First-principles data

D019 Fe3Ga (P63/mmc) by DFT-PBEsol → volume 11.6 Å³/atom; vs observed: Fe3Ga (Pm-3m): volume 12.45 Å³/atom (diffraction)
orthorhombic NbZn6Zr (Amm2) by MACE-MPA-0 (machine-learned potential) → volume 16.0 Å³/atom
KRb2YI6 (R-3) by LAK → volume 48.9 Å³/atom
monoclinic BiLa6PSe4 (C2/m) by DFT (r2SCAN) → volume 29.8 Å³/atom
tetragonal AlZr4 (I4/m) by r2SCAN-L → volume 21.6 Å³/atom
tetragonal ordered MgS0.2Se0.8 (I4/mmm) by vdW-DF-C09 → volume 20.1 Å³/atom
orthorhombic Cs2O (Pnnm) by DFT (r2SCAN) → volume 32.8 Å³/atom; vs observed: Cs2O (R-3m): volume 33.10 Å³/atom (diffraction)
orthorhombic ordered Sr0.5Ca0.5I2 (Cmmm), treated as non-magnetic by r2SCAN+rVV10 → volume 44.8 Å³/atom
tetragonal ordered Hf0.5Zr1.5Cu (P4mm) by AM05 → volume 18.6 Å³/atom
tetragonal Au4Ba2GeSb3 (P-4m2) by r2SCAN+rVV10 → volume 25.3 Å³/atom
rhombohedral InC3O6H3 (R3m) by vdW-DF-cx → volume 9.0 Å³/atom
monoclinic C4H8CuN2O4 (P21/c) by HSE06+D3 → volume 8.3 Å³/atom; vs observed: volume 8.43 Å³/atom (298 K, diffraction)
cubic O6Sr3W (Fm-3m) by PET-MAD-S 1.6 (machine-learned potential) → volume 15.3 Å³/atom
α-Cu2P2O7 (C2/c) by DFT (r2SCAN) → volume 11.2 Å³/atom; vs observed: volume 10.97 Å³/atom (diffraction)
orthorhombic CuPdS4Sn (Imma) by DFT (r2SCAN) → volume 19.1 Å³/atom
NiSi2S5 (Pnma), no spin by r2SCAN+rVV10 → volume 20.5 Å³/atom
cubic C3GeSi4 (P-43m), (001) biaxial strain, ε = +3% by MS-PBEl → volume 13.3 Å³/atom
tetragonal N2YZr (P4/mmm) by DFT-PBEsol → volume 12.9 Å³/atom
rhombohedral Na2O6SSi (R3) by DFT (r2SCAN) → volume 9.7 Å³/atom
orthorhombic Ga2Ge7 (Pmma) by DFT (r2SCAN) → volume 21.8 Å³/atom
monoclinic Al2InNP2 (Cm) by hybrid DFT (HSE06) → volume 17.9 Å³/atom
hexagonal CCuN (P6mm) by BLYP (remark: doubtful: it relaxed to a cell whose proportions differ from the given one's by over 8%) → volume 19.5 Å³/atom
monoclinic Se3SiYb4 (P2/c) by DFT-PBEsol → volume 23.5 Å³/atom
rhombohedral GeILaZn (R-3m), (0001) biaxial strain, ε = +3.6% by rev-vdW-DF2 → volume 30.4 Å³/atom
C24H24N10O2Pd (P-1) by r2SCAN+rVV10 → volume 9.3 Å³/atom
tetragonal La2N2Sb3Y4 (I4/mmm) by r2SCAN+rVV10 → volume 25.5 Å³/atom
monoclinic LaS3Y (P21/m) by r2SCAN+rVV10 → volume 25.0 Å³/atom
NbS2Cl2 (C2/m) by vdW-DF-cx → volume 21.5 Å³/atom; vs observed: volume 21.90 Å³/atom (diffraction)
tetragonal C4CoFeMn2 (I-4) by DFT-PBEsol → volume 9.5 Å³/atom
cubic BiNaTe2 (Fd-3m) by DFT (r2SCAN) → volume 32.8 Å³/atom
hexagonal BeLiSb (P63mc) by DFT (r2SCAN) → volume 17.0 Å³/atom; vs observed: volume 16.78 Å³/atom (diffraction)
monoclinic As2CaO7V (P21/c) by r2SCAN+U → volume 13.9 Å³/atom